Calculated properties

LiHfIrGe (F-43m, no. 216) (+3% shear strain between [001] and [110]) was studied in PBEsol, where its lowest Γ-point phonon frequency excluding acoustic modes (imaginary reported as negative) equals 155.6 cm^-1, its mean high-frequency relative permittivity equals 16.88 and its directionally averaged long-wavelength refractive index equals 4.109.

Within PBEsol, HfTiPd2Cu2Al2 (P-4m2, no. 115) is found to have a lowest Γ-point phonon frequency excluding acoustic modes (imaginary reported as negative) of 47.04 cm^-1, a phonon-limited in-plane resistivity ρab at 300 K of 44.19 μΩ·cm, a ρph(300 K) along c of 47.46 μΩ·cm, an electron-phonon mass enhancement parameter λ of 0.445 and an electron MFP at 300 K of 4.217 nm.

Within HSE06 + SOC, electron transport in beta-calcium pentafluoroaluminate is found to have a Seebeck coefficient (1e+18 cm⁻³ doping, 300 K) of -420 uV/K, a Seebeck coefficient (1e+19 cm⁻³ doping, 300 K) of -228 uV/K and a Seebeck coefficient (1e+20 cm⁻³ doping, 300 K) of -75 uV/K.

the Cr5Si3(11-20) surface (P6_3/mcm, no. 193) was studied in PBEsol, where its surface formation energy equals 2.6 J/m2.

the Pd8In2S(001) surface (P4/mmm, no. 123) was studied in r2SCAN, where its vacuum work function equals 5.3 eV.

Within rVV10, AlCl2I (C2/m, no. 12) (on the lattice of GaCl2I) is found to have a lowest Γ-point phonon frequency excluding acoustic modes (imaginary reported as negative) of 37.27 cm^-1.

Substitutional yttrium on the niobium site (YNb) in NbAu2 (P6/mmm, no. 191) (1 in 9) was studied in r2SCAN, where its near-Fermi-level density of states (DOS, window half-width ≈ 0.4 eV) equals 0.324 states/eV per atom.

alpha-titanium (P6_3/mmc, no. 194) was studied in HSE06, where its atomic volume equals 17 Å3/atom. Experiment gives it a volume of 17.66 Å³/atom (diffraction).

Within r2SCAN, Mo4ZnAlC2 (P-6m2) is found to have a Mo 4d PDOS per atom integrated over occupied states of 5.2, an EF-referenced center of mass of the occupied Mo 4d partial DOS of -3.38 eV, a Zn 3d PDOS per atom integrated over occupied states of 9.9, an EF-referenced center of mass of the occupied Zn 3d partial DOS of -7.03 eV, an Al 3p PDOS per atom integrated over occupied states of 2.1 and an EF-referenced center of mass of the occupied Al 3p partial DOS of -3.68 eV.

Within r2SCAN+U, Fe2P2O7·2H2O (P21/c) is found to have a bandgap pressure coefficient αP of -32.1 meV/GPa, a theoretical slope of Eg versus the natural logarithm of volume of 2.00 eV, a theoretical hydrostatic deformation potential of the lowest direct gap (dE/d ln V) of 2.00 eV, a relative change in magnetic moment per unit volumetric strain, (dM/M)/(dV/V) of 0.01 and a modulus of hydrostatic compression of 62.2 GPa.

Within r2SCAN + SOC, electron transport in LuAuSi (P-6m2, no. 187) (remark: The undoped crystal's own electrons and holes change the coefficient by 10 μV/K or more up to 10²¹ per cm³ at 300 K, up to 10²¹ at 600 K and up to 10²¹ at 900 K, and the second set's often at heavier doping and lower temperature too. Those values hang on the overlap, and on giving electrons and holes the same relaxation time. r2SCAN can close a real gap. HSE06 gives these bands no gap) is found to have a Seebeck coefficient (1e+18 cm⁻³ doping, 600 K) of -18 uV/K, a Seebeck coefficient (1e+19 cm⁻³ doping, 600 K) of -18 uV/K, a Seebeck coefficient (1e+20 cm⁻³ doping, 600 K) of -20 uV/K and a Seebeck coefficient (1e+21 cm⁻³ doping, 600 K) of -31 uV/K.

Within r2SCAN+rVV10, Ge40Sb29Se31 glass (remark: a learned potential made the glass) is found to have a density of 5.33 g/cm³.

Rb3IF8 (P6_3mc, no. 186) was studied in r2SCAN, where its magnitude of the I quadrupole coupling constant equals 114 MHz and its highest zero-field quadrupole resonance frequency of the I nuclei equals 34.3 MHz.

MgAs2 (I4_122, no. 98) was studied in PBEsol (remark: doubtful), where its static dielectric constant ε0 equals 16.

Within r2SCAN+rVV10, bcc Cr (100) on top of rock-salt SrPo (100) is found to have a minimum atom–atom distance between film and substrate of 2.88 Å and an interface dipole barrier of 1.17 eV.

Within r2SCAN, Ca2OTe (P4/nmm, no. 129) is found to have a lowest Γ-point phonon frequency excluding acoustic modes (imaginary reported as negative) of 61.62 cm^-1.